First-principles data

| Compound | Space group | Case | Functional | Remark | Theoretical band-gap energy [eV] | experiment |
|---|---|---|---|---|---|---|
| As1 Au2 Cs4 P1 | Amm2, orthorhombic | - | PBEsol | - | 0.7 | - |
| ordered Hf0.75Ti0.25O2 | I-42m, tetragonal | - | GW (G0W0@r²SCAN) | - | 5.7 | - |
| monoclinic InTaO4 | - | ε_biax = -1% in the (010) plane | DD-RSH-CAM | - | 6.4 | - |
| Ba6ZnRu2O12 | C2/m | - | HSE06 | - | 2.8 | - |
| Ca1 F6 Mn1 | R-3m, rhombohedral | - | HSE06 | - | 5.3 | - |
| Br6 Ni1 Zr1 | P-31m, trigonal | - | r²SCAN+U+rVV10 | - | 2.5 | - |
| KLi4NBr2 | R-3m | - | M06-SX | - | 2.1 | - |
| O3 U1 | Cmcm, orthorhombic | - | HSE06 | - | 3.6 | O3 U1 (Pm-3m): band gap = 2.17 eV (experimental value quoted from Idriss) |
| Ca1 Pt2 Sc1 Ti1 | I-4m2, tetragonal | (100)-oriented surface, slab thickness = 6.6 Å | HSE06 | - | 0.0 | - |
| Bi2 Se3 | P2_1/m, monoclinic | - | HSE06 | - | 1.1 | Bi2 Se3 (quintuple-layer structure, R-3m): band gap = 0.3 eV (ARPES) |
| perovskite PbRuO3 | Pnma | - | r²SCAN | - | 0.0 | - |
| Co5 Cu1 S8 | F-43m, cubic | - | HSE06 | - | 0.0 | - |
| Mo1 S1 Se1 | Pmma, orthorhombic | two-dimensional crystal, 1L | HSEsol | - | 2.1 | Mo1 S1 Se1 (Janus 1H monolayer, P3m1): optical gap = 1.75 eV (monolayer, 77 K, photoluminescence) |
| Ag1 Cl7 Rb2 | C2/m, monoclinic | (100)-oriented surface, slab thickness = 10.0 Å | r²SCAN | - | 0.9 | - |
| BaPtIrGa2 | I-4m2 | - | HSE06 | - | 0.0 | - |
| Mn2 Na2 S3 | C2/c, monoclinic | - | HSE06 | - | 3.5 | - |
| Li2BiNpTe4 | P2/m | - | HSE06 | - | 1.6 | - |
| Al1 Ba2 Nb1 O6 | R-3m, rhombohedral | - | HSE06 | - | 4.2 | - |
| Ge1 Ti1 | P2_13, cubic | - | r²SCAN-L | - | 0.0 | - |
| As2 Mg1 Sr2 | Cmc2_1, orthorhombic | - | DD-r²SCANH | - | 2.3 | - |
| Cl8 Li1 O4 Sc1 U2 | C2, monoclinic | - | r²SCAN+rVV10 | - | 2.2 | - |
| awaruite (Ni3Fe) | - | uniaxially strained by -1% along [110] | PBEsol+DMFT | - | 0.0 | - |
| MoAs2 | C2/m | +4.5% uniaxial strain along [001], other dimensions held | HSE06 | - | 0.0 | unstrained MoAs2 (C2/m): band gap = 0 eV (a metal, no gap) |
| Ag6 Ba1 Te4 | Cm, monoclinic | - | HSE06 | - | 0.7 | - |
| CHI3 | P63 | at 3 GPa | TASK | - | 2.6 | - |
| β-NaFeO2-type MgSiN2 | - | - | HSE06 | - | 5.5 | band gap = 5.6 eV (X-ray emission and absorption) |
| Al4 Nb3 O24 Sr8 Ta1 | Pm-3m, cubic | - | HSE06 | - | 4.7 | - |
| TmAuSn | F-43m | - | HSE06 | 4f levels left out | 0.2 | - |
| WTe3O12 | P2 | - | HSE06 | - | 3.5 | - |
| Br6 H1 Mo1 Tl1 | C2, monoclinic | - | HSE06 | - | 1.1 | - |
| Ti6CoCu5 | Cmm2 | (010) surface, 6.5 Å film | r²SCAN+rVV10 | - | 0.0 | - |
| N3 W2 | P6_3/mmc, hexagonal | two-dimensional crystal, 1L | HSE12s | - | 0.0 | - |